Calculated properties

[r2SCAN meta-GGA] Zr2SiSb3 (P-4m2) (remark: metallic, and in good metals electrons carry most of the heat): electronic contribution to the thermal conductivity at 300 K (Wiedemann–Franz law) = 26 W/(m·K), K/G = 1.63, longitudinal speed of sound = 5.05 km/s, transverse speed of sound = 2.94 km/s, average acoustic velocity = 3.26 km/s, θ_Debye = 345 K, minimum lattice thermal conductivity κ_min = 0.77 W/(m·K)
[PBEsol+D3(BJ)] 2H-SiC (P63mc): volume = 10.3 Å^3/atom [measured: volume 10.34 Å³/atom (diffraction)]
[r2SCAN meta-GGA] TcK4O5 (I4, tetragonal): potassium 3p occupation number per atom = 5.9, mean energy of the filled potassium 3p states measured from the valence band edge = -14.27 eV, technetium 4d occupation number per atom = 4.4, mean energy of the filled technetium 4d states measured from the valence band edge = -5.80 eV, oxygen 2p occupation number per atom = 5.0, mean energy of the filled oxygen 2p states measured from the valence band edge = -3.74 eV
[r2SCAN+rVV10] CrO3 (Ama2, orthorhombic), self-trapped electron polaron: self-trapping energy E_ST = 0.25 eV, level depth from the CBM (E_CBM − E) = 0.65 eV, lattice distortion energy = 0.40 eV, hopping barrier = 0.03 eV
[r2SCAN meta-GGA] CuNaSe3 (C2/c, monoclinic): zz component of the Na electric-field-gradient tensor in its principal axis system = 0.43 ×10²¹ V/m², electric field gradient asymmetry η at the sodium nucleus = 0.77, magnitude of the Na quadrupole coupling constant = 1.09 MHz, highest pure quadrupole resonance frequency of sodium = 0.597 MHz, zz component of the Cu electric-field-gradient tensor in its principal axis system = 4.48 ×10²¹ V/m², electric field gradient asymmetry η at the copper nucleus = 0.31
[r2SCAN+rVV10] InCd2CuSe4 (Cm, monoclinic): magnitude of the In quadrupole coupling constant = 100 MHz, highest pure quadrupole resonance frequency of indium = 16.4 MHz
[r2SCAN meta-GGA] NaKSiF6 (Pnma, orthorhombic): energy offset between the first and second valence bands = 0.00 eV
[r2SCAN meta-GGA] AgBiSeS (P63mc) (remark: signs depend on the cell's orientation): SHG tensor component d31 = -94.1 pm/V, SHG tensor component d33 = 32.2 pm/V
[r2SCAN + spin-orbit coupling] GaMn4Se8 (F-43m, cubic): Mn orbital magnetic moment (spin quantization axis along a) = 0.020 μ_B
[r2SCAN with HSE06 band edges] Cu2SrO2 (I41/amd, tetragonal), Cu-on-Sr antisite defect (CuSr), at the chemical potential limit most favorable to the defect: E_form (E_F at midgap) = 0.41 eV
[r2SCAN+rVV10] InGeS3 (P-31m), neutral In vacancy: vacancy-induced change in total magnetic moment = 0.89 μ_B
[r2SCAN meta-GGA] Ba3P6O6N8(10-10) (P-3, trigonal), P-terminated, with O beneath: Δz of surface P (positive away from the slab center) = -0.36 Å
[r2SCAN+rVV10 with HSE06 band edges] Zr2SeS3 (C2/m, monoclinic), Zr interstitial (Zr_i), at the chemical potential limit most favorable to the defect (remark: further charges may be stable): E_form (E_F at midgap) = -1.41 eV
[PET-OMat-S (machine-learned potential)] GaGeP (P3m1, trigonal): stiffness matrix element C44 = 42.39 GPa, ν (Hill average) = 0.216, H_V (empirical estimate) = 7.061 GPa, polycrystalline longitudinal elastic wave velocity v_l = 5.428 km/s, transverse acoustic velocity v_T in polycrystalline form = 3.267 km/s, Debye temperature (elastic) = 384.5 K
[r2SCAN meta-GGA] Sc3As2S (Immm): resistivity temperature coefficient α at 300 K = 0.39 % per K, 77 K resistivity = 1.6 μΩ cm, 300 K resistivity of a 8 nm line along the most conductive of the three axes = 30 μΩ cm, current-weighted carrier mean free path ℓ (300 K) = 12 nm, Drude momentum relaxation time at 300 K = 16 fs, electronic contribution to the thermal conductivity at 300 K (Wiedemann–Franz law) = 44 W/(m·K)
[DFT (PBEsol)] Ag3FrS2 (P-3m1, trigonal): volume = 30.9 Å^3/atom
[GAM] AlGaAgNi (F-43m, cubic): volume = 14.5 Å^3/atom
[r2SCAN meta-GGA] Mg3Pd2Cu (Cmmm): L* (CIELAB colour) = 85, CIELAB a* (+ red, − green) = 6, CIE 1976 b* coordinate = 7, chroma C* = 9
[r2SCAN+rVV10] CdSb2Se2S2 (R-3m, rhombohedral): shear modulus = 22 GPa, tensile modulus = 55 GPa
[HSE06 hybrid DFT] AlAgCo2 (P3m1, trigonal): volume = 14.3 Å^3/atom
[r2SCAN+rVV10] Mo (110) on a ZrSiO4 (100) (zircon structure) substrate: separation between the metal and substrate slabs = 1.95 Å
[r2SCAN meta-GGA] Sn3PtPd2Y3 (P-62m, hexagonal): shear modulus = 53.0 GPa, tensile modulus = 137 GPa, lateral contraction ratio ν = 0.29, volumetric mass density = 8.76 g/cm3, hydrostatic bulk modulus = 108 GPa, elastic anisotropy (universal index) = 0.19
[derived from AMSET without the carriers' screening of phonons (r2SCAN's bands fitted to HSE06's, with spin-orbit coupling), and from the phonons' Boltzmann equation (r2SCAN)] Sr3GeBr2 (Immm, orthorhombic): peak p-type ZT at 600 K with the lattice thermal conductivity scaled from 300 K = 0.332
[r2SCAN meta-GGA] Pd3S (Cmcm, orthorhombic), 300 K: phonon frequency below which 50% of the heat is carried = 45 cm⁻¹, phonon frequency below which 90% of the heat is carried = 119 cm⁻¹
[r2SCAN+rVV10] Al5Ru2Ti (Cm, monoclinic): electronic density of states near the Fermi level (within about 0.2 eV) = 0.531 states/eV per atom
[r2SCAN meta-GGA] SnPb3Ni4(103) (Pmmn, orthorhombic), spin-restricted: surface formation energy = 1.02 J m⁻²
[r2SCAN meta-GGA] Be2MgS3 (Cc, monoclinic), 600 K: a-axis phonon thermal conductivity κ_ph = 9.7 W/(m·K), lattice thermal conductivity along the b axis = 9.7 W/(m·K), κ_lat (c axis) = 9.7 W/(m·K)
[r2SCAN+rVV10] ZrCrSe3F (P3m1, trigonal) (remark: the magnetic order is undecided): net magnetic moment μ = 0.50 μB per atom
[r2SCAN+rVV10] BaPtCl6 (R-3m): m_e* (DOS) = 3.2 m₀, conduction band effective density of states N_c at 300 K = 1.4e+20 per cm³, CB1–CB2 separation = 0.00 eV, hole effective mass = 2.7 m₀, hole DOS effective mass = 9.0 m₀, 300 K effective density of valence-band states N_V = 6.8e+20 per cm³
[r2SCAN, at 0 K, by one route] ZnMgO2 (Pna21, orthorhombic): P_s = 80.8 μC cm⁻²
[DD-RSH-CAM] Y3InO6 (R-3), interstitial Y (remark: further charges may be stable): (3+/+) CTL above the VBM = 4.07 eV, (3+/+) CTL below the CBM = 2.51 eV
[revPBE+D3] NdTe2 (P4/nmm): a-axis length = 4.428 Å, c = 8.990 Å [measured: a = 4.377, c = 9.06 Å (Cu2Sb type)]